compound & symmetry & case & measured & method & remark & result \\
\hline
Mg₃₀CdZnO₃₂ & P4/mmm, No. 123 & at 600 K & - & r²SCAN & - & κL,a 11 W/(m·K); κph ∥ b 11 W/(m·K); lattice thermal conductivity along the c axis 10 W/(m·K) \\
YBi₃Cr₄O₁₂ & Pm, No. 6 & - & - & r2SCAN+U and HSE06 & signs depend on the cell's orientation & piezoelectric coefficient e31 -0.14 C/m²; piezoelectric coefficient e32 -0.27 C/m²; piezoelectric coefficient e33 -0.12 C/m²; piezoelectric coefficient e35 0.10 C/m² \\
Ca2ZrBiO6 & P21/c & - & - & r²SCAN & - & DOS near EF (about ±0.4 eV) 0.210 states/eV per atom \\
RuNi2Cu & P-6m2 & - & - & PBEsol & - & volume per atom 11.5 A^3/atom \\
antimony arsenide & R3m, No. 160 & - & band gap = 0 eV (metallic, no gap) & PBEsol & - & theoretical band-gap energy 0.00 eV \\
YTa₂NbO₆ & Cmcm, No. 63 & - & - & r²SCAN & - & ΔEf -2.98 eV per atom \\
rhombohedral Th₃N₄ (011̄5) on an orthorhombic Bi₂S₃ (100) substrate & - & - & - & r2SCAN+rVV10 with HSE06 band edges & - & valence band discontinuity ΔEv (positive if higher in the film) 1.45 eV \\
CaGe₃Se₄ & Pm, No. 6 & - & - & r2SCAN+rVV10 & - & B/G 1.83; speed of sound (longitudinal) 3.75 km s⁻¹; transverse wave speed cT 2.11 km s⁻¹; average sound velocity 2.34 km s⁻¹; Debye temperature 241 K; minimal lattice thermal conductivity (k_min) 0.53 W/(m·K) \\
amorphous Ti69Nb20Si6La5 oxide & - & - & - & r2SCAN+rVV10 & a learned potential made the glass & material density 4.09 g/cm3 \\
MgZnPbMnO₆ & R3, No. 146 & - & - & PBEsol & - & volume per atom 10.8 A^3/atom \\
amorphous As44Si20Se36 & - & - & - & r2SCAN+rVV10 & a learned potential made the glass; its conductivities tend to be high & κ_min (Cahill-Pohl, 300 K) 0.30 W/(m·K); Cahill minimum lattice thermal conductivity κ_min at high temperature 0.31 W/(m·K); compressional wave velocity 2.47 km s⁻¹; transverse sound velocity 1.34 km s⁻¹ \\
Fm-3m Ba2MgWO6(110) on F-43m InSb(110) & - & - & - & r2SCAN+rVV10 with HSE06 band edges & - & valence band discontinuity ΔEv (positive if higher in the film) -3.29 eV; conduction band discontinuity ΔEc (positive if higher in the film) 0.91 eV \\
BaCrTeO6 & C2 & - & - & HSE06 & - & theoretical band-gap energy 2.89 eV \\
MgHg₂Se₃ & Imm2, No. 44 & Ni(Mg) & - & r2SCAN+rVV10 with HSE06 band edges & - & (+1/0) CTL above the VBM 0.15 eV; donor ionization energy (+1/0) 0.82 eV \\
hexagonal magnesium diboride & - & +3% uniaxial strain along [11-20] & - & PET-OMAD-S (machine-learned potential) & without LO-TO splitting & highest phonon wavenumber at q = 0 (without LO–TO splitting) 730 cm^-1 \\
HfV2SiC4 & P3m1 & at 16 GPa & - & r²SCAN & - & volumetric strain -7.496 % \\
Sr₄Au & Pm3̄m, No. 221 & - & - & r²SCAN & - & Im ε_inter at ħω = 0.5 eV 51; Im ε_inter at ħω = 0.75 eV 44; Im ε_inter at ħω = 1 eV 27; Im ε_inter at ħω = 1.25 eV 22; Im ε_inter at ħω = 1.5 eV 12; Im ε_inter at ħω = 2 eV 4.3 \\
Sr₂CaGeN & P4/mmm, No. 123 & - & - & r2SCAN+rVV10 & metallic, and in good metals electrons carry most of the heat & B/G 1.43; speed of sound (longitudinal) 5.04 km s⁻¹; transverse wave speed cT 3.03 km s⁻¹; average sound velocity 3.35 km s⁻¹; Debye temperature 340 K; minimal lattice thermal conductivity (k_min) 0.72 W/(m·K) \\
GaBNP & P3m1, No. 156 & - & - & BLYP & - & me* 0.21 m₀ \\
SrPdSb₃ & Pbcm, No. 57 & Sb-121 Mossbauer data & - & r2SCAN+rVV10 & - & mean isomer shift δ with respect to InSb -1.12 mm/s \\
NbPdAu & Pnma, No. 62 & - & - & r²SCAN & - & volume-normalized absorption cross section of a small nanosphere in water (400–700 nm) 13 μm²/μm³; volume-normalized absorption cross section of a small nanosphere in water (700–1350 nm) 3.8 μm²/μm³ \\
TiTa₃C₂As₂ & P3m1, No. 156 & - & - & r²SCAN & metallic, and in good metals electrons carry most of the heat & B/G 1.54; speed of sound (longitudinal) 5.99 km s⁻¹; transverse wave speed cT 3.53 km s⁻¹; average sound velocity 3.91 km s⁻¹; Debye temperature 484 K; minimal lattice thermal conductivity (k_min) 1.3 W/(m·K) \\
Ba₃Zn₂In₃ & Cmcm, No. 63 & - & - & r²SCAN & - & B0 30 GPa \\
Pt5Zn & P4/mmm & - & - & PBEsol & - & ΔEf -0.18 eV per atom \\